## W2CuGa [Pmmm]
optPBE-vdW results
lowest optical phonon at the zone centre (negative if imaginary): -52.98 cm⁻¹

## Hf4ZrN4 [I4/m]
r2SCAN results
volume: 13.0 Å³ per atom

## melt-quenched amorphous indium tin tungsten magnesium oxide (Sn/(In+Sn+W+Mg) = 0.19, W/(In+Sn+W+Mg) = 0.07, Mg/(In+Sn+W+Mg) = 0.05)
r²SCAN+rVV10 results
remark: a learned potential made the glass
harmonic heat capacity (100 K): 0.163 J/(g K)
harmonic heat capacity (150 K): 0.236 J/(g K)
harmonic heat capacity (200 K): 0.292 J/(g K)
harmonic heat capacity (250 K): 0.333 J/(g K)
harmonic heat capacity (300 K): 0.363 J/(g K)
harmonic heat capacity (400 K): 0.401 J/(g K)

## rock-salt SnTe [Fm-3m]
r²SCAN+rVV10 results
volume: 31.9 Å³ per atom
experiment: volume = 31.55 Å³/atom (diffraction)

## 6H-perovskite Ir₂BiBa₃O₉
r2SCAN results
elastic constant (C44): 38.5 GPa
elastic constant (C55): 46.8 GPa
elastic constant (C66): 44.8 GPa
elastic constant (C15): 6.3 GPa
elastic constant (C25): -3.7 GPa
elastic constant (C35): -7.5 GPa

## Sn₃TiS₆Se₂ [R3̄m, #166], Cl-for-Se substitution (Cl_Se), 1 in 4
MACE-MPA-0+D3(BJ) (machine-learned potential) results
substitution energy: -1.10 eV

## Mo0.25W0.75Se2 on WTeS
r²SCAN+rVV10 with HSE06 band edges results
electron barrier from the lower sheet into the upper: 0.764 eV

## AgIn2AsS2 [I-4m2]
HSE06 + spin-orbit coupling results
undoped Seebeck coefficient (600 K): -446 μV/K
undoped Seebeck coefficient (900 K): -298 μV/K

## Be₂GeSiP₄ [I4̄, #82], p-type carriers
HSE06 + spin-orbit coupling results
highest power factor over relaxation time (300 K): 15 ×10¹⁰ W/(m K² s)
highest power factor over relaxation time (600 K): 46 ×10¹⁰ W/(m K² s)
highest power factor over relaxation time (900 K): 81 ×10¹⁰ W/(m K² s)

## Ca₂Rb₂Si₃O₉ [Pc, #7]
HSE06 results
electronic permittivity: 2.42
refractive index: 1.56
birefringence: 0.011
reflectance below the gap: 0.047
electronic polarisability: 19.9 Å³ per formula unit

## sodium lithium manganese oxide NaLiMnO₃ [C2/m, #12]
r²SCAN+U shifted to the HSE06 gap results
refractive index at long wavelengths: 2.15
electronic permittivity: 4.63
refractive index at 589 nm: 2.26
birefringence at long wavelengths: 0.185
birefringence at 589 nm: 0.228
Abbe number: 14

## Eu₂SeBr₂ [P3̄m1, #164]
r²SCAN+rVV10 results
electrons per atom (filled shells, Eu 5d): 1.3
electrons per atom (filled shells, Eu 4f): 6.9
band centre from the valence band top (filled shells, Eu 4f): -0.23 eV
electrons per atom (filled shells, Se 4p): 4.6
band centre from the valence band top (filled shells, Se 4p): -3.73 eV
electrons per atom (filled shells, Br 4p): 5.3

## (NH4)4(H6TeO6)2(P4O12)·2H2O [P-1]
r²SCAN+rVV10 results
formation energy: -1.21 eV per atom

## Ba4CaS5 [R-3m]
HSE06 results
theoretical band gap: 3.03 eV

## Na2CoP2O7 [P42/mnm]
r²SCAN+U results
electron density of states mass: 29 m_e
effective density of conduction states at 300 K: 3.9e+21 per cm³
distance to the next conduction band of its spin: 0.00 eV
hole mass: 9.9 m_e
hole density of states mass: 9.4 m_e
effective density of valence states at 300 K: 7.2e+20 per cm³

## pyrochlore yttrium iridate(331) slab
r2SCAN results
surface energy: 1.72 J/m²

## a-Co-B-Ta (25 at.% B and 10 at.% Ta, balance Co)
r2SCAN results
remark: a learned potential made the glass; this method failed its lab check
vibrational thermal conductivity at 300 K: 0.71 W/(m K)

## ordered MoSe₀.₅S₁.₅ [P3m1, #156], Mo vacancy defect (v_Mo), site 1b at 1/3 2/3 0.49
r²SCAN+rVV10 with HSE06 band edges results
zero phonon line (electron capture at charge 0): 0.60 eV
relaxation energy (electron capture at charge 0): 0.08 eV
mean phonon energy (electron capture at charge 0): 23 meV
lower bound on the Huang Rhys factor (electron capture at charge 0): 3.6
classical barrier to nonradiative capture (electron capture at charge 0): 0.81 eV
emission peak if radiative (electron capture at charge 0): 0.52 eV

## In₂Na₂GeSe₆ [Cc, #9], on the r2SCAN+rVV10 structure
DD-RSH-CAM with spin-orbit coupling results
theoretical band gap: 2.98 eV
experiment: band gap = 2.47 eV (powder, UV-vis-NIR diffuse reflectance)

## chromium monoboride(010) slab [Cmcm, #63], outermost layer Cr, subsurface B
r2SCAN results
moment within spheres of topmost atoms (Cr): 2.28 μB

## Pb₂Sn₂SSe₃ [P3m1, #156], at 4.5 GPa
HSE06 results
theoretical smallest direct gap: 0.837 eV

## BaSrMgSbP [Cmc21]
r²SCAN and r²SCAN+rVV10 results
static dielectric constant: 14.7

## intermetallic Ca₂Pt₃Al₅ [Cmc2₁, #36]
r2SCAN results
nearest neighbours (Pt–Al): 2.53 Å
nearest neighbours (Ca–Pt): 2.78 Å

## intermetallic Sr₃NiAg(110) slab [C2/m, #12], 12.0 Å film
r2SCAN results
mean distance to the nearest neighbour: 2.842 Å
distance between the film's outermost nuclei: 11.45 Å
shortest distance between two atoms: 2.223 Å